When Zn2GeAs4 (space group Pnma) (at 300 K) is calculated with r2SCAN, the κ_lat is 4.8 W/(m·K), the lattice contribution to thermal conductivity in the isotopically pure limit is 4.9 W/(m·K), the lattice thermal conductivity at a grain size of 100 nm is 2.5 W/(m·K), the phonon thermal diffusivity is 2.7 mm²/s, the volumetric specific heat at constant volume is 1.80 MJ/(m³ K) and the anharmonic phonon linewidth as a percentage of phonon frequency (weighted by heat capacity) is 1.5.

When magnesium aluminum chromium sulfide (Mg2Al3CrS8) (space group R-3m) (at 600 K) is calculated with r2SCAN, the κ_lat is 5.8 W/(m·K), the lattice contribution to thermal conductivity in the isotopically pure limit is 5.9 W/(m·K), the lattice thermal conductivity at a grain size of 100 nm is 4.0 W/(m·K), the phonon thermal diffusivity is 2.8 mm²/s, the volumetric specific heat at constant volume is 2.12 MJ/(m³ K) and the anharmonic phonon linewidth as a percentage of phonon frequency (weighted by heat capacity) is 2.5.

When NbScSi2O8 (space group I-4m2) (at 600 K) is calculated with r2SCAN, the κ_lat is 7.7 W/(m·K), the lattice contribution to thermal conductivity in the isotopically pure limit is 7.7 W/(m·K), the lattice thermal conductivity at a grain size of 100 nm is 6.1 W/(m·K), the phonon thermal diffusivity is 2.2 mm²/s, the volumetric specific heat at constant volume is 3.49 MJ/(m³ K) and the anharmonic phonon linewidth as a percentage of phonon frequency (weighted by heat capacity) is 2.2.

We ran r2SCAN+rVV10 on manganese tin telluride (MnSnTe2) (space group R-3m) (at 300 K) (remark: metallic, and in good metals electrons carry most of the heat; the lattice part leaves out scattering by electrons, so may be too high) and found that its a-axis lattice thermal conductivity is 1.6 W/(m·K), its lattice thermal conductivity along [010] is 1.6 W/(m·K) and its κ_L,c is 1.9 W/(m·K).

When magnesium scandium gallium oxide (MgScGaO4) (space group Imma) (at 300 K) is calculated with r2SCAN, the a-axis lattice thermal conductivity is 30 W/(m·K), the lattice thermal conductivity along [010] is 30 W/(m·K) and the κ_L,c is 28 W/(m·K).

We ran r2SCAN+rVV10 on AlGaMgTe3Se (space group P1) (at 300 K) and found that its κ_lat is 5.4 W/(m·K), its lattice contribution to thermal conductivity in the isotopically pure limit is 5.6 W/(m·K), its lattice thermal conductivity at a grain size of 100 nm is 2.9 W/(m·K), its phonon thermal diffusivity is 4.2 mm²/s, its volumetric specific heat at constant volume is 1.28 MJ/(m³ K) and its anharmonic phonon linewidth as a percentage of phonon frequency (weighted by heat capacity) is 0.87.

We ran r2SCAN on FeCu2SiSe4 (space group I-42m) (at 600 K) and found that its κ_lat is 2.7 W/(m·K), its lattice contribution to thermal conductivity in the isotopically pure limit is 2.7 W/(m·K), its lattice thermal conductivity at a grain size of 100 nm is 1.6 W/(m·K), its phonon thermal diffusivity is 1.4 mm²/s, its volumetric specific heat at constant volume is 1.93 MJ/(m³ K) and its anharmonic phonon linewidth as a percentage of phonon frequency (weighted by heat capacity) is 4.7.

When xenotime-type lutetium(III) phosphate (at 300 K) is calculated with r2SCAN, the a-axis lattice thermal conductivity is 14 W/(m·K), the lattice thermal conductivity along [010] is 14 W/(m·K) and the κ_L,c is 18 W/(m·K). In the lab, it shows a thermal conductivity of 11.97 W/(m K) (polycrystal, 98% dense, 293 K, from thermal diffusivity and specific heat).

We ran r2SCAN on Y6MoO12 (space group R-3) (at 300 K) and found that its a-axis lattice thermal conductivity is 3.3 W/(m·K), its lattice thermal conductivity along [010] is 3.3 W/(m·K) and its κ_L,c is 4.4 W/(m·K).

When europium iridium indium germanide (EuIr4In2Ge4) (space group I-42m) (at 300 K) is calculated with r2SCAN, the κ_lat is 3.5 W/(m·K), the lattice contribution to thermal conductivity in the isotopically pure limit is 3.5 W/(m·K), the lattice thermal conductivity at a grain size of 100 nm is 2.2 W/(m·K), the phonon thermal diffusivity is 1.7 mm²/s, the volumetric specific heat at constant volume is 2.06 MJ/(m³ K) and the anharmonic phonon linewidth as a percentage of phonon frequency (weighted by heat capacity) is 1.8.

When Ca5SnS6 (space group C2/m) (at 300 K) is calculated with r2SCAN, the a-axis lattice thermal conductivity is 4.6 W/(m·K), the lattice thermal conductivity along [010] is 4.5 W/(m·K) and the κ_L,c is 4.6 W/(m·K).

When Ba3OSe2 (space group C2/c) (at 300 K) is calculated with r2SCAN+rVV10, the a-axis lattice thermal conductivity is 0.57 W/(m·K), the lattice thermal conductivity along [010] is 0.62 W/(m·K) and the κ_L,c is 0.67 W/(m·K).

We ran r2SCAN on MAB phase Mn2AlB2 (space group Cmmm) (at 600 K) (remark: metallic, and in good metals electrons carry most of the heat; the lattice part leaves out scattering by electrons, so may be too high) and found that its a-axis lattice thermal conductivity is 19 W/(m·K), its lattice thermal conductivity along [010] is 14 W/(m·K) and its κ_L,c is 13 W/(m·K).

We ran r2SCAN on CaMn2As2 (space group P-3m1) (at 300 K) and found that its κ_lat is 7.0 W/(m·K), its lattice contribution to thermal conductivity in the isotopically pure limit is 7.0 W/(m·K), its lattice thermal conductivity at a grain size of 100 nm is 4.7 W/(m·K), its phonon thermal diffusivity is 3.8 mm²/s, its volumetric specific heat at constant volume is 1.82 MJ/(m³ K) and its anharmonic phonon linewidth as a percentage of phonon frequency (weighted by heat capacity) is 0.84.

When Ca4Te2SeS (space group P2/m) (at 300 K) is calculated with r2SCAN+rVV10, the κ_lat is 5.9 W/(m·K), the lattice contribution to thermal conductivity in the isotopically pure limit is 6.1 W/(m·K), the lattice thermal conductivity at a grain size of 100 nm is 3.2 W/(m·K), the phonon thermal diffusivity is 4.2 mm²/s, the volumetric specific heat at constant volume is 1.41 MJ/(m³ K) and the anharmonic phonon linewidth as a percentage of phonon frequency (weighted by heat capacity) is 1.3.

When α-strontium metatantalate (at 300 K) is calculated with r2SCAN, the a-axis lattice thermal conductivity is 3.7 W/(m·K), the lattice thermal conductivity along [010] is 8.0 W/(m·K) and the κ_L,c is 3.6 W/(m·K).